Calculated properties

Compound & Space group & Functional & Result & experiment \\
\hline
Ca2Ir4CuGe3 & P-4m2 & DFT (r2SCAN) & G-modulus 49.8 GPa; Young's modulus 135 GPa; ν 0.35; volumetric mass density 10.7 g/cm3; B 151 GPa; elastic anisotropy index Aᵁ 0.17 & - \\
NaFeF3 & Pnma & r2SCAN+U & G-modulus 25.2 GPa; Young's modulus 67.6 GPa; ν 0.34; volumetric mass density 3.72 g/cm3; B 70.1 GPa; elastic anisotropy index Aᵁ 0.45 & - \\
SrZn2O3 & Pmn21 & DFT (r2SCAN) & G-modulus 39 GPa; Young's modulus 105 GPa & - \\
intermetallic Sr₂Ag₃In₂ & #63 & DFT (r2SCAN) & G-modulus 18.8 GPa; Young's modulus 49.8 GPa; ν 0.33; volumetric mass density 6.49 g/cm3; B 47.9 GPa; elastic anisotropy index Aᵁ 0.80 & - \\
NaCu₄O₉P₂Cl & #14 & r2SCAN+U & G-modulus 28 GPa; Young's modulus 77 GPa & - \\
rock-salt germanium selenide & - & DFT (r2SCAN) & G-modulus 49.7 GPa; Young's modulus 118 GPa; ν 0.19; volumetric mass density 5.67 g/cm3; B 62.6 GPa; elastic anisotropy index Aᵁ 1.0 & GeSe (Pnma): bulk modulus = 37.9 GPa; GeSe (orthorhombic, Pnma): density = 5.6 g/cm³ (298 K) \\
Cs₃GeTe₃ & #15 & r2SCAN+rVV10 & G-modulus 8.5 GPa; Young's modulus 21.0 GPa; ν 0.24; volumetric mass density 4.65 g/cm3; B 13.0 GPa; elastic anisotropy index Aᵁ 0.41 & - \\
RaGe₄O₉ & #188 & DFT (r2SCAN) & G-modulus 55 GPa; Young's modulus 142 GPa & - \\
Ga₂SrSi₂O₈ & #14 & DFT (r2SCAN) & G-modulus 35.5 GPa; Young's modulus 92.2 GPa; ν 0.30; volumetric mass density 3.79 g/cm3; B 75.6 GPa; elastic anisotropy index Aᵁ 0.47 & - \\
LiSr2NH2 & Pnma & DFT (r2SCAN) & G-modulus 22 GPa; Young's modulus 54 GPa & - \\
yttrium copper germanide YCu₄Ge₂ & #65 & DFT (r2SCAN) & G-modulus 53.5 GPa; Young's modulus 139 GPa; ν 0.30; volumetric mass density 7.59 g/cm3; B 117 GPa; elastic anisotropy index Aᵁ 0.72 & - \\
samarium cobalt germanide SmCo₂Ge₂ & #139 & DFT (r2SCAN) & G-modulus 73 GPa; Young's modulus 182 GPa & - \\
intermetallic Ag₅Zn & #189 & DFT (r2SCAN) & G-modulus 27.3 GPa; Young's modulus 75.2 GPa; ν 0.38; volumetric mass density 9.99 g/cm3; B 104 GPa; elastic anisotropy index Aᵁ 0.45 & - \\
gallium aluminum phosphide GaAlP₂ & #115 & r2SCAN+rVV10 & G-modulus 54 GPa; Young's modulus 135 GPa & - \\
Hf4AsN4Te & Pmma & DFT (r2SCAN) & G-modulus 68 GPa; Young's modulus 178 GPa & - \\
intermetallic Cu₂₄Al₅ & #217 & DFT (r2SCAN) & G-modulus 33 GPa; Young's modulus 91 GPa & - \\
intermetallic HfTi₂Nb₃ & #12 & DFT (PBEsol) & G-modulus 36 GPa; Young's modulus 100 GPa & - \\
Zn5Co2O8 & Cm & r2SCAN+U & G-modulus 43 GPa; Young's modulus 117 GPa & - \\
copper manganese selenide Cu₂MnSe₄ & #74 & DFT (r2SCAN) & G-modulus 20.5 GPa; Young's modulus 55.8 GPa; ν 0.36; volumetric mass density 5.98 g/cm3; B 65.2 GPa; elastic anisotropy index Aᵁ 0.97 & - \\
barium molybdenum oxide Ba₃Mo₂O₉ & #167 & r2SCAN+U & G-modulus 27 GPa; Young's modulus 72 GPa & - \\
CaPd4In2Al & R-3m & DFT (r2SCAN) & G-modulus 30.7 GPa; Young's modulus 80.9 GPa; ν 0.32; volumetric mass density 8.32 g/cm3; B 56.2 GPa; elastic anisotropy index Aᵁ 1.9 & - \\
VF₃·2H₂O & #14 & r2SCAN+U+rVV10 & G-modulus 22.3 GPa; Young's modulus 53.9 GPa; ν 0.21; volumetric mass density 2.65 g/cm3; B 28.8 GPa; elastic anisotropy index Aᵁ 1.3 & - \\
sodium calcium molybdenum oxide Na₂CaMoO₄ & #31 & DFT (r2SCAN) & G-modulus 29 GPa; Young's modulus 77 GPa & - \\
yttrium scandium sulfide Y₄ScS₇ & #8 & DFT (r2SCAN) & G-modulus 42.7 GPa; Young's modulus 109 GPa; ν 0.28; volumetric mass density 3.92 g/cm3; B 83.6 GPa; elastic anisotropy index Aᵁ 0.34 & - \\